Simulation summary

With HSE06, we obtain for yttrium oxyselenide (Y2O2Se) in P63/mmc, No. 194 a theoretical least direct gap of 3.20 eV, a theoretical band gap with spin-orbit coupling of 2.95 eV and a theoretical least direct gap with spin-orbit coupling of 3.05 eV.
Calculations on tetragonal sodium thioantimonate with HSE06 yield a theoretical least direct gap of 3.17 eV, a density of 2.80 g/cm³ and an energy above competing phases of -10 meV/atom.
Calculations on ordered Ba0.5Sr0.5O in R-3m, No. 166 with HSE06 yield a theoretical least direct gap of 4.00 eV and a theoretical band gap with spin-orbit coupling of 3.95 eV.
With HSE06, we obtain for rubidium manganate (Rb2MnO4) in Pnma, No. 62 a theoretical least direct gap of 1.90 eV.
Calculations on defect stannite HgIn2Te4 with optB88-vdW yield a theoretical least direct gap of 0.29 eV. When it is measured, the band gap is 0.9 eV (defect stannite, single crystal, 300 K, direct, E perpendicular to c, electroreflectance).
Calculations on C18H13BrN2O in P-1, No. 2 with HSE06 yield a theoretical least direct gap of 3.74 eV and a theoretical band gap with spin-orbit coupling of 3.61 eV.
With HSE06, we obtain for gold(I) iodide (AuI) in P42/ncm, No. 138 a theoretical least direct gap of 2.61 eV, a theoretical band gap with spin-orbit coupling of 1.96 eV and a theoretical least direct gap with spin-orbit coupling of 2.40 eV.
Calculations on kesterite copper zinc germanium sulfide in I-4, No. 82 with HSE06 yield a theoretical least direct gap of 1.91 eV and a theoretical band gap with spin-orbit coupling of 1.90 eV. When it is measured, the band gap is 2.25 eV (single crystal, spectroscopic ellipsometry at room temperature) and the band gap is 2.07 eV (300 K, optical transmission).
With HSE06, we obtain for Ba2 P3 in P21/c, No. 14 a theoretical least direct gap of 1.56 eV and a theoretical band gap with spin-orbit coupling of 1.52 eV.
Calculations on barium orthosilicate (Ba2SiO4) in I-43d, No. 220 with r²SCAN0 yield a theoretical least direct gap of 5.13 eV, a theoretical band gap with spin-orbit coupling of 5.13 eV, a density of 5.17 g/cm³ and an energy above competing phases of 415 meV/atom. Measurements on Ba2SiO4 (Pnma) find a density of 5.48 g/cm³ (Eu2+-activated phosphor).
With r²SCAN0, we obtain for cesium silver antimony chloride double perovskite (structure relaxed with r2SCAN+rVV10) a theoretical least direct gap of 4.16 eV.
Calculations on CaP in P-62m with r2SCAN yield a theoretical least direct gap of 1.36 eV.
With HSE06, we obtain for K2PbUCl8 in P2/m a theoretical least direct gap of 2.85 eV.
Calculations on thallium(I) orthoborate (Tl3BO3) in P63/m, No. 176 with GW (G0W0 from r²SCAN) yield a theoretical least direct gap of 2.62 eV, a quasiparticle weight at valence top of 0.77, a quasiparticle weight at conduction bottom of 0.82, a theoretical band gap with spin-orbit coupling of 2.49 eV and a theoretical least direct gap with spin-orbit coupling of 2.61 eV.
Calculations on antifluorite lithium oxide with HSE06 yield a theoretical least direct gap of 7.19 eV, a density of 2.08 g/cm³ and an energy above competing phases of -710 meV/atom. Experiment gives it a density of 2.013 g/cm³ (given as specific gravity).
With r2SCAN, we obtain for Ag1 Ga1 Se4 Zn2 in Pc, No. 7 a theoretical least direct gap of 1.14 eV.
Calculations on Ag3 Cs1 Se5 Tb2 in Cmcm, No. 63 with HSE06 (remark: 4f levels left out) yield a theoretical least direct gap of 2.06 eV.
Calculations on Li2SO4·H2O in P21 with HSE06+D3 yield a theoretical least direct gap of 7.87 eV.
With HSE06, we obtain for In1 P1 S2 Zn2 in P3m1, No. 156 a theoretical least direct gap of 1.73 eV and a theoretical band gap with spin-orbit coupling of 1.68 eV.
Calculations on N2 Rb1 Ta1 in Pna21, No. 33 with r2SCAN yield a theoretical least direct gap of 2.76 eV. In the lab, N2 Rb1 Ta1 (Pbca) shows a band gap of 2.5 eV (powder, diffuse reflectance).
Calculations on ordered Mg0.5Zn0.5O in R-3m, No. 166 with HSEsol yield a theoretical least direct gap of 4.97 eV, a density of 5.44 g/cm³ and an energy above competing phases of 50 meV/atom. Experiment gives Mg0.5Zn0.5O (alloy, P63mc) a band gap of 4.5 eV (film).
Calculations on Pt1 Se1 Sn1 in P213, No. 198 with HSE06 yield a theoretical least direct gap of 1.10 eV.
Calculations on C10H10Cl4N6Zn in Cmc21, No. 36 with HSE06 yield a theoretical least direct gap of 4.32 eV and a theoretical band gap with spin-orbit coupling of 4.28 eV.
Calculations on F5 Fr1 Pd1 Rb2 in P4/mbm, No. 127 with r2SCAN yield a theoretical least direct gap of 2.78 eV, a theoretical band gap with spin-orbit coupling of 2.66 eV and a theoretical least direct gap with spin-orbit coupling of 2.66 eV.